Computed values

- β-Na2S2 (P63/mmc, hexagonal): DFT-r2SCAN isochoric heat capacity (50 K) 27.2 J/(mol K), isochoric heat capacity (100 K) 62.0 J/(mol K), isochoric heat capacity (200 K) 85.6 J/(mol K), isochoric heat capacity (298 K) 92.8 J/(mol K), isochoric heat capacity (600 K) 98.0 J/(mol K), isochoric heat capacity (1000 K) 99.2 J/(mol K)
- monoclinic Ba2IrO6Sr (C2/m, monoclinic): DFT-r2SCAN isochoric heat capacity (50 K) 61 J/(mol K), isochoric heat capacity (100 K) 115 J/(mol K), isochoric heat capacity (200 K) 176 J/(mol K), isochoric heat capacity (298 K) 206 J/(mol K), isochoric heat capacity (600 K) 236 J/(mol K), isochoric heat capacity (1000 K) 244 J/(mol K)
- orthorhombic AgNa3O2 (Ibam, orthorhombic): DFT-r2SCAN isochoric heat capacity (50 K) 25.8 J/(mol K), isochoric heat capacity (100 K) 70.2 J/(mol K), isochoric heat capacity (200 K) 116.4 J/(mol K), isochoric heat capacity (298 K) 132.6 J/(mol K), isochoric heat capacity (600 K) 145.2 J/(mol K), isochoric heat capacity (1000 K) 148.2 J/(mol K)
- cubic ordered Cd0.75Zn0.25Se (P-43m, cubic): r²SCAN+rVV10 isochoric heat capacity (50 K) 20.8 J/(mol K), isochoric heat capacity (100 K) 36.2 J/(mol K), isochoric heat capacity (200 K) 45.6 J/(mol K), isochoric heat capacity (298 K) 47.8 J/(mol K), isochoric heat capacity (600 K) 49.4 J/(mol K), isochoric heat capacity (1000 K) 49.8 J/(mol K)
- orthorhombic As4Cd2Sn (Pnma, orthorhombic): r²SCAN+rVV10 isochoric heat capacity (50 K) 70.7 J/(mol K), isochoric heat capacity (100 K) 123.2 J/(mol K), isochoric heat capacity (200 K) 158.2 J/(mol K), isochoric heat capacity (298 K) 166.6 J/(mol K), isochoric heat capacity (600 K) 172.9 J/(mol K), isochoric heat capacity (1000 K) 173.6 J/(mol K)
- orthorhombic BaGa2Se4 (Cccm, orthorhombic): r²SCAN+rVV10 isochoric heat capacity (50 K) 69.3 J/(mol K), isochoric heat capacity (100 K) 121.8 J/(mol K), isochoric heat capacity (200 K) 156.8 J/(mol K), isochoric heat capacity (298 K) 165.9 J/(mol K), isochoric heat capacity (600 K) 172.2 J/(mol K), isochoric heat capacity (1000 K) 173.6 J/(mol K)
- monoclinic Nb2O3 (C2/c, monoclinic): DFT-r2SCAN isochoric heat capacity (50 K) 7.0 J/(mol K), isochoric heat capacity (100 K) 30.0 J/(mol K), isochoric heat capacity (200 K) 72.0 J/(mol K), isochoric heat capacity (298 K) 94.5 J/(mol K), isochoric heat capacity (600 K) 115.5 J/(mol K), isochoric heat capacity (1000 K) 121.5 J/(mol K)
- orthorhombic AsCdCoHO5 (Pnma, orthorhombic): r²SCAN+U isochoric heat capacity (50 K) 34.2 J/(mol K), isochoric heat capacity (100 K) 73.8 J/(mol K), isochoric heat capacity (200 K) 126.0 J/(mol K), isochoric heat capacity (298 K) 156.6 J/(mol K), isochoric heat capacity (600 K) 195.3 J/(mol K), isochoric heat capacity (1000 K) 209.7 J/(mol K)
- KSrVO4 (P212121): DFT-r2SCAN isochoric heat capacity (50 K) 32.9 J/(mol K), isochoric heat capacity (100 K) 77.0 J/(mol K), isochoric heat capacity (200 K) 117.6 J/(mol K), isochoric heat capacity (298 K) 137.9 J/(mol K), isochoric heat capacity (600 K) 161.7 J/(mol K), isochoric heat capacity (1000 K) 169.4 J/(mol K)
- rhombohedral AgAsF6 (R-3, rhombohedral): DFT-r2SCAN isochoric heat capacity (50 K) 54.4 J/(mol K), isochoric heat capacity (100 K) 84.8 J/(mol K), isochoric heat capacity (200 K) 132.0 J/(mol K), isochoric heat capacity (298 K) 159.2 J/(mol K), isochoric heat capacity (600 K) 187.2 J/(mol K), isochoric heat capacity (1000 K) 194.4 J/(mol K)
- cubic In5La3O12 (Ia-3d, cubic): DFT-r2SCAN isochoric heat capacity (50 K) 84 J/(mol K), isochoric heat capacity (100 K) 198 J/(mol K), isochoric heat capacity (200 K) 342 J/(mol K), isochoric heat capacity (298 K) 410 J/(mol K), isochoric heat capacity (600 K) 472 J/(mol K), isochoric heat capacity (1000 K) 488 J/(mol K)
- RhHg2 (P4/mmm): DFT-r2SCAN isochoric heat capacity (50 K) 39.3 J/(mol K), isochoric heat capacity (100 K) 60.3 J/(mol K), isochoric heat capacity (200 K) 70.5 J/(mol K), isochoric heat capacity (298 K) 72.9 J/(mol K), isochoric heat capacity (600 K) 74.4 J/(mol K), isochoric heat capacity (1000 K) 74.7 J/(mol K)
- defect chalcopyrite In2Se4Zn: r²SCAN+rVV10 isochoric heat capacity (50 K) 67.2 J/(mol K), isochoric heat capacity (100 K) 122.5 J/(mol K), isochoric heat capacity (200 K) 158.2 J/(mol K), isochoric heat capacity (298 K) 166.6 J/(mol K), isochoric heat capacity (600 K) 172.9 J/(mol K), isochoric heat capacity (1000 K) 173.6 J/(mol K)
- LuSBr (Pmmn): r²SCAN+rVV10 isochoric heat capacity (50 K) 28.2 J/(mol K), isochoric heat capacity (100 K) 49.8 J/(mol K), isochoric heat capacity (200 K) 66.0 J/(mol K), isochoric heat capacity (298 K) 70.5 J/(mol K), isochoric heat capacity (600 K) 73.8 J/(mol K), isochoric heat capacity (1000 K) 74.4 J/(mol K)
- triclinic AlCa2FO9Si2Ti (P1, triclinic): DFT-r2SCAN isochoric heat capacity (50 K) 26 J/(mol K), isochoric heat capacity (100 K) 91 J/(mol K), isochoric heat capacity (200 K) 205 J/(mol K), isochoric heat capacity (298 K) 272 J/(mol K), isochoric heat capacity (600 K) 355 J/(mol K), isochoric heat capacity (1000 K) 381 J/(mol K)
- trigonal CoH6LiRb2 (P-3m1, trigonal): DFT-r2SCAN isochoric heat capacity (50 K) 44 J/(mol K), isochoric heat capacity (100 K) 69 J/(mol K), isochoric heat capacity (200 K) 99 J/(mol K), isochoric heat capacity (298 K) 127 J/(mol K), isochoric heat capacity (600 K) 187 J/(mol K), isochoric heat capacity (1000 K) 220 J/(mol K)
- tetragonal Ba2CuO6U (I4/m, tetragonal): DFT-r2SCAN isochoric heat capacity (50 K) 57 J/(mol K), isochoric heat capacity (100 K) 118 J/(mol K), isochoric heat capacity (200 K) 184 J/(mol K), isochoric heat capacity (298 K) 212 J/(mol K), isochoric heat capacity (600 K) 238 J/(mol K), isochoric heat capacity (1000 K) 245 J/(mol K)
- monoclinic KCo(HCO2)3 (C2/c, monoclinic): r²SCAN+U isochoric heat capacity (50 K) 48 J/(mol K), isochoric heat capacity (100 K) 116 J/(mol K), isochoric heat capacity (200 K) 174 J/(mol K), isochoric heat capacity (298 K) 200 J/(mol K), isochoric heat capacity (600 K) 260 J/(mol K), isochoric heat capacity (1000 K) 300 J/(mol K)
- SrMn3(P2O7)2 (P21/c): r²SCAN+U isochoric heat capacity (50 K) 59 J/(mol K), isochoric heat capacity (100 K) 163 J/(mol K), isochoric heat capacity (200 K) 290 J/(mol K), isochoric heat capacity (298 K) 367 J/(mol K), isochoric heat capacity (600 K) 477 J/(mol K), isochoric heat capacity (1000 K) 519 J/(mol K)
- cubic Ni (Fm-3m, cubic): DFT-r2SCAN isochoric heat capacity (50 K) 3.4 J/(mol K), isochoric heat capacity (100 K) 12.6 J/(mol K), isochoric heat capacity (200 K) 20.6 J/(mol K), isochoric heat capacity (298 K) 22.8 J/(mol K), isochoric heat capacity (600 K) 24.4 J/(mol K), isochoric heat capacity (1000 K) 24.7 J/(mol K); vs measured: heat capacity = 26.1 J/(mol K) (298.15 K, evaluated compilation)
- cubic Ca2O7Sb2 (Fd-3m, cubic): DFT-r2SCAN isochoric heat capacity (50 K) 20 J/(mol K), isochoric heat capacity (100 K) 77 J/(mol K), isochoric heat capacity (200 K) 163 J/(mol K), isochoric heat capacity (298 K) 207 J/(mol K), isochoric heat capacity (600 K) 253 J/(mol K), isochoric heat capacity (1000 K) 266 J/(mol K)
- Mg6Se5S (C2/m): DFT-r2SCAN isochoric heat capacity (50 K) 72 J/(mol K), isochoric heat capacity (100 K) 182 J/(mol K), isochoric heat capacity (200 K) 259 J/(mol K), isochoric heat capacity (298 K) 281 J/(mol K), isochoric heat capacity (600 K) 294 J/(mol K), isochoric heat capacity (1000 K) 298 J/(mol K)
- tetragonal AgMnSe4Zn2 (I-42m, tetragonal): DFT-r2SCAN isochoric heat capacity (50 K) 77.6 J/(mol K), isochoric heat capacity (100 K) 140.8 J/(mol K), isochoric heat capacity (200 K) 180.8 J/(mol K), isochoric heat capacity (298 K) 190.4 J/(mol K), isochoric heat capacity (600 K) 197.6 J/(mol K), isochoric heat capacity (1000 K) 198.4 J/(mol K)
- trigonal BaCu2S4Sn (P3121, trigonal): DFT-r2SCAN isochoric heat capacity (50 K) 66.4 J/(mol K), isochoric heat capacity (100 K) 124.0 J/(mol K), isochoric heat capacity (200 K) 171.2 J/(mol K), isochoric heat capacity (298 K) 185.6 J/(mol K), isochoric heat capacity (600 K) 196.0 J/(mol K), isochoric heat capacity (1000 K) 198.4 J/(mol K)
- sulvanite-type Cu3Se4V: DFT-r2SCAN isochoric heat capacity (50 K) 58.4 J/(mol K), isochoric heat capacity (100 K) 122.4 J/(mol K), isochoric heat capacity (200 K) 172.0 J/(mol K), isochoric heat capacity (298 K) 185.6 J/(mol K), isochoric heat capacity (600 K) 196.0 J/(mol K), isochoric heat capacity (1000 K) 198.4 J/(mol K)
- WMo2O6 (P42/mnm): r²SCAN+U isochoric heat capacity (50 K) 18.9 J/(mol K), isochoric heat capacity (100 K) 62.1 J/(mol K), isochoric heat capacity (200 K) 130.5 J/(mol K), isochoric heat capacity (298 K) 167.4 J/(mol K), isochoric heat capacity (600 K) 207.0 J/(mol K), isochoric heat capacity (1000 K) 217.8 J/(mol K)
- orthorhombic ordered CdTe0.25Se0.75 (Pmm2, orthorhombic): r²SCAN+rVV10 isochoric heat capacity (50 K) 23.2 J/(mol K), isochoric heat capacity (100 K) 38.2 J/(mol K), isochoric heat capacity (200 K) 46.4 J/(mol K), isochoric heat capacity (298 K) 48.2 J/(mol K), isochoric heat capacity (600 K) 49.4 J/(mol K), isochoric heat capacity (1000 K) 49.8 J/(mol K)
- HfV2O6 (C2/m): r²SCAN+U isochoric heat capacity (50 K) 24.3 J/(mol K), isochoric heat capacity (100 K) 65.7 J/(mol K), isochoric heat capacity (200 K) 128.7 J/(mol K), isochoric heat capacity (298 K) 163.8 J/(mol K), isochoric heat capacity (600 K) 204.3 J/(mol K), isochoric heat capacity (1000 K) 216.9 J/(mol K)
- tetragonal AgGaTe4Zn2 (I-42m, tetragonal): r²SCAN+rVV10 isochoric heat capacity (50 K) 88.8 J/(mol K), isochoric heat capacity (100 K) 150.4 J/(mol K), isochoric heat capacity (200 K) 184.8 J/(mol K), isochoric heat capacity (298 K) 192.8 J/(mol K), isochoric heat capacity (600 K) 197.6 J/(mol K), isochoric heat capacity (1000 K) 199.2 J/(mol K)
- monoclinic B2FeO6Sn2 (C2/m, monoclinic): r²SCAN+U+rVV10 isochoric heat capacity (50 K) 42 J/(mol K), isochoric heat capacity (100 K) 90 J/(mol K), isochoric heat capacity (200 K) 153 J/(mol K), isochoric heat capacity (298 K) 188 J/(mol K), isochoric heat capacity (600 K) 239 J/(mol K), isochoric heat capacity (1000 K) 260 J/(mol K)
- rock-salt SSc: DFT-r2SCAN isochoric heat capacity (50 K) 8.4 J/(mol K), isochoric heat capacity (100 K) 24.2 J/(mol K), isochoric heat capacity (200 K) 39.8 J/(mol K), isochoric heat capacity (298 K) 44.8 J/(mol K), isochoric heat capacity (600 K) 48.6 J/(mol K), isochoric heat capacity (1000 K) 49.4 J/(mol K)
- monoclinic Ca5N6Si2 (C2/c, monoclinic): DFT-r2SCAN isochoric heat capacity (50 K) 31 J/(mol K), isochoric heat capacity (100 K) 95 J/(mol K), isochoric heat capacity (200 K) 187 J/(mol K), isochoric heat capacity (298 K) 238 J/(mol K), isochoric heat capacity (600 K) 296 J/(mol K), isochoric heat capacity (1000 K) 313 J/(mol K)